Computed values

Within r2SCAN, monoclinic Pd₂Au₃In₂ [C2/m, No. 12] is found to have an Au–Au nearest-neighbor distance of 2.75 angstrom, a dNN(Pd–In) of 2.79 angstrom and a dNN(Au–In) of 2.80 angstrom.

Within r2SCAN+rVV10, the orthorhombic Nb₅B₆(010)/cubic AlAs(110) interface is found to have a minimum atom–atom distance between film and substrate of 2.56 angstrom and an interface dipole Δ of -0.536 eV.

Fe replacing Co (next to 9 Co and 3 Ir) in hexagonal IrCo₅ [P6̄2m, No. 189] (on 1 of 30 sublattice sites) was studied in PET-OMat-S (machine-learned potential), where its substitutional energy equals 0.01 eV.

monoclinic Nd₂AlGe₆ [C2/m, No. 12] was studied in r2SCAN, where its Nd 5d PDOS at EF (states/eV/Nd atom) equals 0.41, its Al 3p PDOS at EF (states/eV/Al atom) equals 0.065, its Ge 4s PDOS at EF (states/eV/Ge atom) equals 0.043 and its Ge 4p PDOS at EF (states/eV/Ge atom) equals 0.15.

Within r2SCAN with HSE06 band edges, H in an interstitial position in monoclinic BaIn₂O₄ [P2₁/m, No. 11] is found to have an E(1-/1+) - E_VBM of 3.50 eV and an E_CBM - E(1-/1+) of 0.20 eV.

the KTaO₃–Sr₀.₅Pb₀.₅Zr₀.₅Sn₀.₅O₃ heterointerface (substrate: KTaO₃(001)) was studied in a dielectric-dependent hybrid + SOC (remark: this method failed a lab check: barrier for electrons), where its ΔEc (second layer relative to the first layer) equals 1.125 eV.

Within r2SCAN, NbFe4Cu [F-43m] is found to have a shear modulus of 84.4 GPa, a Young's modulus of 205 GPa, a Poisson's ratio (μ) of 0.21, a mass density of 8.29 g/cm3, a modulus of hydrostatic compression of 120 GPa and an AU of 0.39.

Within HSE06, monoclinic BeSi₄O₉ [C2, No. 5] (carriers: electrons) is found to have a minimum vertical separation between the two lowest conduction bands near the CBM (HSE06, up to 5 eV) of 0.84 eV.

Within r2SCAN, a neutral O monovacancy in rhombohedral BaBiO₃ (O-rich conditions) is found to have a ΔEf without atomic relaxation of 2.81 eV and a Δμ_tot of 0.0 Bohr magnetons.

Within DD-RSH-CAM, H in an interstitial position in orthorhombic perovskite CaZrS₃ (remark: further charges may be stable) is found to have an E(1-/1+) - E_VBM of 2.12 eV and an E_CBM - E(1-/1+) of 0.10 eV.

hexagonal Zn₂Ni₃O₈ [P6₃mc, No. 186] was studied in r2SCAN+U (remark: without LO-TO splitting), where its highest-frequency Γ mode without LO–TO splitting equals 742 cm^-1.

tetragonal Ni₅Cu₂Sn [I4/mmm, No. 139] was studied in r2SCAN, where its saturation magnetization equals 0.068 T and its P(EF) equals -52 %.

cubic KBaP [F4̄3m, No. 216] ((110) biaxial strain, ε∥ = +2.4%, ε⊥ = 0) was studied in LDA, where its effective mass of electrons equals 0.23 m_0.

Within r2SCAN+rVV10, Y3In3TiS8 [R-3m] is found to have an ε″ (interband, 3 eV) of 5.3 and an ε″ (interband, 5 eV) of 11.

BaSr4Fe5O15 [P4/mmm] (at 300 K) was studied in r2SCAN+U (remark: metallic, and in good metals electrons carry most of the heat; the lattice part leaves out scattering by electrons, so may be too high), where its phonon thermal conductivity (κph) equals 5.2 W m⁻¹ K⁻¹, its lattice thermal conductivity without isotope scattering equals 5.2 W m⁻¹ K⁻¹, its lattice thermal conductivity at a grain size of 100 nm equals 4.4 W m⁻¹ K⁻¹, its lattice contribution to the thermal diffusivity equals 1.7 mm²/s, its constant-volume heat capacity equals 3.02 MJ/(m³ K) and its anharmonic linewidth/frequency (heat-capacity-weighted, %) equals 4.5.

An O monovacancy in monoclinic fergusonite LuNbO₄ (8f site, fractional coordinates 0.25, 0.03, 0.79) was studied in HSE06, where its E(1+/2+) - E_VBM equals 3.38 eV, its E_CBM - E(1+/2+) equals 1.84 eV, its E(0/1+) - E_VBM equals 3.90 eV, its E_CBM - E(0/1+) equals 1.32 eV, its E(1-/0) - E_VBM equals 4.73 eV and its E_CBM - E(1-/0) equals 0.50 eV.

Within r2SCAN+rVV10, hexagonal GeI₂ [P6₃/m, No. 176] is found to have an incompressibility of 6 GPa.

Experimentally, LuNi (Pnma) has a formation enthalpy of -95 kJ/mol (by high-temperature direct synthesis calorimetry). Within optB88-vdW, orthorhombic LuNi [Pnma, No. 62] is found to have a formation energy per atom of -0.56 eV atom⁻¹.

hexagonal RhIrZn₄Ge₂ [P6̄m2, No. 187] was studied in r2SCAN, where its shear modulus equals 55.7 GPa, its Young's modulus equals 148 GPa, its Poisson's ratio (μ) equals 0.33, its mass density equals 9.53 g/cm3, its modulus of hydrostatic compression equals 142 GPa and its AU equals 0.89.

Within optB86b-vdW, rhombohedral TlAl₁₆Sb₁₅O₄₈ [R3, No. 146] is found to have a mass density of 4.77 g/cm3 and an energy above the convex hull of competing phases of 46 meV/atom.

Within r2SCAN, orthorhombic Ni₉GaB₈ [Cmcm, No. 63] is found to have a plasma energy ħω_p of 1.94 eV, an rms Fermi velocity ⟨v_F²⟩^(1/2) of 1.59 ×10⁵ m/s, a product of resistivity and mean free path of 22.6 ×10⁻¹⁶ Ω m², a minimum plasma frequency of 1.83 eV, a maximum plasma frequency of 2.01 eV and an electrical resistivity times electron mean free path (ρ·λ) for transport along the best axis of 21.5 ×10⁻¹⁶ Ω m².

Within r2SCAN, tetragonal Ba₂H₂BrCl [P4mm, No. 99] is found to have an E above hull of 6 meV/atom, an energy of cohesion of 3.65 eV atom⁻¹ and a mass density of 4.43 g/cm3.

tetragonal Sr₂Cu₃AuSb₄ [P4̄m2, No. 115] was studied in r2SCAN, where its plasma energy ħω_p equals 4.42 eV, its rms Fermi velocity ⟨v_F²⟩^(1/2) equals 7.46 ×10⁵ m/s, its product of resistivity and mean free path equals 20.5 ×10⁻¹⁶ Ω m², its minimum plasma frequency equals 2.41 eV, its maximum plasma frequency equals 5.14 eV and its electrical resistivity times electron mean free path (ρ·λ) for transport along the best axis equals 15.5 ×10⁻¹⁶ Ω m².

Within DD-RSH-CAM, rhombohedral MgZn₄S₄Se [R3m, No. 160] is found to have a theoretical lowest direct band-gap energy E_dir of 3.467 eV.

Sc2Cr2C3 [C2/m] was studied in r2SCAN, where its absorptive part ε2 of the interband dielectric function averaged from 800 to 2500 nm equals 31.

monoclinic Na₂Cr(AsO₄)(CO₃) [P2₁/m, No. 11] was studied in r2SCAN+U, where its Cr 3d orbital occupancy per atom equals 4.1, its mean energy of the filled chromium 3d states measured from the valence band edge equals -1.81 eV, its C 2p orbital occupancy per atom equals 1.4, its mean energy of the filled carbon 2p states measured from the valence band edge equals -6.12 eV, its As 4s orbital occupancy per atom equals 0.5 and its mean energy of the filled arsenic 4s states measured from the valence band edge equals -9.01 eV.

Within r2SCAN+rVV10, monoclinic NiAuBi₃ [P2₁/m, No. 11] is found to have an ε″ (interband, 3 eV) of 17 and an ε″ (interband, 5 eV) of 6.7.

Within HSE06 + SOC, conduction-band electrons in tetragonal Ag₃VO₄ [I4̄2m, No. 121] is found to have a Seebeck coefficient at 600 K and a carrier concentration of 1e+18 cm⁻³ of -534 uV/K, a Seebeck coefficient at 600 K and a carrier concentration of 1e+19 cm⁻³ of -337 uV/K and a Seebeck coefficient at 600 K and a carrier concentration of 1e+20 cm⁻³ of -155 uV/K.

Conduction-band electrons in triclinic AgZn₃GaS₅ [P1, No. 1] was studied in r2SCAN + SOC, where its Seebeck coefficient at 300 K and a carrier concentration of 1e+18 cm⁻³ equals -287 uV/K, its Seebeck coefficient at 300 K and a carrier concentration of 1e+19 cm⁻³ equals -116 uV/K and its Seebeck coefficient at 300 K and a carrier concentration of 1e+20 cm⁻³ equals -31 uV/K.

Within r2SCAN, monoclinic Ti₄Co₂Ni₃ [C2/m, No. 12] is found to have a slope of ln(magnetic moment) vs. ln(volume) of 2.34 and a modulus of hydrostatic compression of 159 GPa.

S replacing O in triclinic C₁₈H₁₂Lu₂O₁₄ [P1̄, No. 2] (2i site, fractional coordinates 0.25, 0.99, 0.61, in equilibrium with the competing phases the host would decompose into) was studied in r2SCAN+rVV10 with HSE06 band edges, where its defect formation energy at mid-gap equals 0.99 eV.

Within HSE06, orthorhombic BaMg₂S₃ [Cmcm, No. 63] is found to have a theoretical electronic band gap of 3.78 eV.